DFT results

RaPd₂P (P4/nmm) | r²SCAN+rVV10 | mass per unit volume 8.23 g/cm^3 | E_hull (compound itself excluded from the hull) 43 meV per atom | E_coh per atom 4.34 eV per atom | DOS at the Fermi level 0.30 per eV per atom
W₂Mo₂SeTe₇ (P3m1) | PW91 | hole effective mass (harmonic mean over directions) 1.348 m₀
PtCu (P6₃/mmc) | SCAN | volume per atom 14.7 Å³ per atom
Y₂Co₃Al (R3̄m) | r2SCAN | largest local moment 1.77 μ_B | saturation magnetization 0.46 T | absolute spin polarisation at the Fermi level 25 % | energy gain of the FM state over the most stable alternative spin configuration 5 meV per magnetic atom
Sr₂(BH₄)₃F (Cmcm) | r2SCAN | magnetic moment per atom 0.00 Bohr magnetons per atom
HgTe (F4̄3m) | SCAN | volume per atom 34.1 Å³ per atom [lab value: volume = 33.85 Å³/atom (diffraction)]
Cs₄FeS₅ (P1̄), transition: Néel | r²SCAN linear response | Weiss constant θ from linear-response Jij -2317 K | width of the magnon spectrum calculated by linear response 231 meV | spin-wave speed c from linear-response exchange parameters 95.4 km s⁻¹
Rb2Ni3Se4 (Fmmm) | r²SCAN+rVV10 | magnetic moment per atom 0.00 Bohr magnetons per atom
RbNa₂AuS₂ (Pnnm) | HSE06 | ΔHf -1.02 eV per atom
WO3 (P21/m) | r²SCAN+D4 | energy of exfoliation 21.2 meV/Å^2
LaCI (C2/m) | r²SCAN+rVV10 | mass per unit volume 5.44 g/cm^3 | E_coh per atom 5.57 eV per atom | DOS at the Fermi level 0.32 per eV per atom
cubic Ag₂O (Pn3̄m), at 6 GPa | PBEsol | volume per atom 16.4 Å³ per atom [lab value: Ag2O (Pn-3m) at ambient pressure: volume = 17.50 Å³/atom (diffraction)]